First-principles data

LiC (Immm), -0.8% biaxial strain in the (001) plane by DFT (PBEsol) → shear modulus (Hill average) 30.19 GPa, Young's modulus (Hill average) 74.47 GPa, energy relative to the unstrained cell 0.675 meV/atom, mean in-plane stress, positive in tension -1.050 GPa, Poisson's ratio (Hill average) 0.233
ordered Sc0.5Ga0.5N (R-3m) by revTPSS → calculated smallest direct gap 2.942 eV
LiCuO (I4/mmm) by hybrid DFT (HSE06) → volume 11 Å³/atom; vs experimental value: volume = 11.50 Å³/atom (diffraction)
Cu–0.15% Zr with a grain size of 100 nm and Σ5(310) grain boundaries by PBE activation and segregation energies in a Korhonen-type stress, solute and void model → log10 of the lifetime in hours 6.38
CsAgBi2O4 (C2/m) by DFT (r2SCAN) → volume 23 Å³/atom
ordered Cs0.5Rb0.5O3Br (R3m) by DFT (r2SCAN) → mean electron mass 0.84 m_e
NiMn3S6 (C2/m) by DFT (r2SCAN) → energy of formation -0.8 eV/atom
HfSI (P42/mmc) by r2SCAN+rVV10, from the optical spectrum → plasma energy of the free electrons 3.16 eV
Co3PdPtCu (C2) by DFT (r2SCAN) → energy of formation 0.0 eV/atom
B20 CoSi (P213) by PET-OMAD-S (machine-learned potential) → longitudinal speed of sound in a polycrystal 7.502 km/s, transverse speed of sound in a polycrystal 4.183 km/s, elastic Debye temperature 632.4 K; vs experimental value: Debye temperature = 625 K (single crystal, from elastic constants, from measured low-temperature elastic constants)
InAl2NAs2 (I-4m2) by DFT (PBEsol) → shear modulus (Hill average) 35.04 GPa, Young's modulus (Hill average) 92.45 GPa, elastic constant C11 148.5 GPa, elastic constant C12 71.26 GPa, elastic constant C13 66.29 GPa, elastic constant C33 91.14 GPa
SnTa2O6 (C2/c) by hybrid DFT (HSE06) → calculated least direct gap 3.08 eV
PdIn (R-3m) by WC (remark: doubtful) → density of states within about 0.4 eV of the Fermi level 0.380 states/eV per atom
Cs4PdBr2 (I-42d) by r2SCAN+rVV10 → density 4.48 g/cm³, energy above competing phases 36 meV/atom, cohesive energy 2.64 eV/atom
TlV5S8 (Cm) by DFT (r2SCAN) → density 4.63 g/cm³, energy above competing phases -1 meV/atom, cohesive energy 4.67 eV/atom; vs experimental value: TlV5S8 (C2): density = 4.9 g/cm³ (measured density)
D019 ZrNi3 by DFT (r2SCAN) → volume 13 Å³/atom; vs experimental value: volume = 13.27 Å³/atom (diffraction)
Sr2MnO2Cl2 (I4/mmm) by r2SCAN+rVV10 → net moment 0.0 μB/atom
CuIn (P6/mmm) by anisotropic Eliashberg theory in PBEsol → superconducting temperature by anisotropic Eliashberg theory 0.0 K
GaBPSb (P3m1) by rSCAN → mean electron mass 0.36 m_e
ordered ZrHg0.2Zn0.8 (R-3m) by DFT (r2SCAN) → shear modulus 46 GPa, Young's modulus 122 GPa
VN (P-6m2), on the lattice of TaN by DFT (PBEsol) → bulk modulus 98 GPa; vs experimental value: VN (Fm-3m): bulk modulus = 267.7 GPa (film, from elastic constants measured by line-focus acoustic microscopy)
O3-NaScO2 (R-3m), +2% biaxial strain in the (0001) plane by DFT (PBEsol) (remark: without LO-TO splitting) → top optical phonon 511 cm-1
ScRe5B3 (Fmmm) by DFT (r2SCAN) → density 15.70 g/cm³, cohesive energy 6.97 eV/atom, states at Fermi level 0.56 per eV per atom
indium(III) telluride (In2Te3), sheet by rVV10 → density of states within about 0.2 eV of the Fermi level 0.411 states/eV per atom